Simulation summary

With HSE, we obtain for Y₂Ag₂Al₃ (space group C2/m, No. 12) a volume of 20.7 Å³/atom. Calculations on Cu₃AsS₄ (space group P4̄3m, No. 215) (under biaxial strain of +2.4% in the (001) plane) with r²SCAN yield a volume of 18.5 Å³/atom. In the lab, unstrained Cu3AsS4 (Pmn21) shows a volume of 18.27 Å³/atom (diffraction). With r²SCAN, we obtain for PtPdHgIn (space group Pmmm, No. 47) (at a pressure of 8 GPa) a volume of 16.8 Å³/atom. With revPBE, we obtain for corundum-type Mg₄Nb₂O₉ a volume of 11.3 Å³/atom. Experimentally, it has a volume of 10.79 Å³/atom (diffraction).